DFT results

Formula; Space group; System; Theory; Result; lab value
Na₆Mn₅Te₈; C2, #5; -; a learned potential, harmonic, on a structure that the potential relaxed and DFT didn't; "ratio of the lowest phonon gap's upper edge to its lower (1 if there is no gap) by a learned potential 1; zero-point energy by a learned potential 21.4 meV per atom; vibrational entropy at 298 K by a learned potential 844 J/(mol K)"; -
Cu₂MnO₄; Imma, #74; -; PET-OMat, harmonic, on a structure that the potential relaxed and DFT didn't; "ratio of the lowest phonon gap's upper edge to its lower (1 if there is no gap) by a learned potential 1; zero-point energy by a learned potential 58.4 meV per atom; vibrational entropy at 298 K by a learned potential 144.2 J/(mol K)"; -
PbS; P2₁3, #198; -; a learned potential, harmonic, on a structure that the potential relaxed and DFT didn't; "ratio of the lowest phonon gap's upper edge to its lower (1 if there is no gap) by a learned potential 1; zero-point energy by a learned potential 23.7 meV per atom; vibrational entropy at 298 K by a learned potential 87.2 J/(mol K)"; PbS (Fm-3m): standard entropy 91.2 J/(mol K) (298.15 K, evaluated compilation)
K₂NaI₃O₉; P3c1, #158; element: K; a learned potential, harmonic, on a structure that the potential relaxed and DFT didn't; "ratio of the lowest phonon gap's upper edge to its lower (1 if there is no gap) by a learned potential 1.52; zero-point energy by a learned potential 55.9 meV per atom; vibrational entropy at 298 K by a learned potential 418 J/(mol K); mean frequency of K's vibrations by a learned potential 118 cm⁻¹"; -
BaTlPbH; P3m1, #156; element: Ba; PET-OMAD, harmonic, on a structure that the potential relaxed and DFT didn't; "ratio of the lowest phonon gap's upper edge to its lower (1 if there is no gap) by a learned potential 4.18; zero-point energy by a learned potential 38.4 meV per atom; vibrational entropy at 298 K by a learned potential 176.4 J/(mol K); mean frequency of Ba's vibrations by a learned potential 64 cm⁻¹; mean force constant of Ba by a learned potential 39 N/m"; -
ScTc; Pm3̄m, #221; -; a learned potential, harmonic, on a structure that the potential relaxed and DFT didn't; "ratio of the lowest phonon gap's upper edge to its lower (1 if there is no gap) by a learned potential 1; zero-point energy by a learned potential 28.5 meV per atom; vibrational entropy at 298 K by a learned potential 74.4 J/(mol K)"; -
NiGaSi; F4̄3m, #216; -; a learned potential, harmonic, on a structure that the potential relaxed and DFT didn't; "ratio of the lowest phonon gap's upper edge to its lower (1 if there is no gap) by a learned potential 1.12; zero-point energy by a learned potential 40.2 meV per atom; vibrational entropy at 298 K by a learned potential 81.6 J/(mol K)"; -
NiCoF4; Cmmm; -; a learned potential, harmonic, on a structure that the potential relaxed and DFT didn't; "ratio of the lowest phonon gap's upper edge to its lower (1 if there is no gap) by a learned potential 1; zero-point energy by a learned potential 53.4 meV per atom; vibrational entropy at 298 K by a learned potential 132.0 J/(mol K)"; -
Zr₃Al₂C₄; R3̄m, #166; -; PET-MAD, harmonic, on a structure that the potential relaxed and DFT didn't; "ratio of the lowest phonon gap's upper edge to its lower (1 if there is no gap) by a learned potential 1.09; zero-point energy by a learned potential 71.3 meV per atom; vibrational entropy at 298 K by a learned potential 150.3 J/(mol K)"; -
LaSnH; Cmcm, #63; element: Sn; a learned potential, harmonic, on a structure that the potential relaxed and DFT didn't; "ratio of the lowest phonon gap's upper edge to its lower (1 if there is no gap) by a learned potential 1.08; zero-point energy by a learned potential 62.5 meV per atom; vibrational entropy at 298 K by a learned potential 86.1 J/(mol K); mean frequency of Sn's vibrations by a learned potential 120 cm⁻¹; root-mean-square displacement of Sn along one axis at 298 K by a learned potential 0.085 Å"; -
CsClF; I4/mmm, #139; -; a learned potential, harmonic, on a structure that the potential relaxed and DFT didn't; "ratio of the lowest phonon gap's upper edge to its lower (1 if there is no gap) by a learned potential 1.31; zero-point energy by a learned potential 25.4 meV per atom; vibrational entropy at 298 K by a learned potential 126.0 J/(mol K)"; -
NbReSi; P6̄2m, #189; -; a learned potential, harmonic, on a structure that the potential relaxed and DFT didn't; "ratio of the lowest phonon gap's upper edge to its lower (1 if there is no gap) by a learned potential 1.49; zero-point energy by a learned potential 43.2 meV per atom; vibrational entropy at 298 K by a learned potential 82.2 J/(mol K)"; -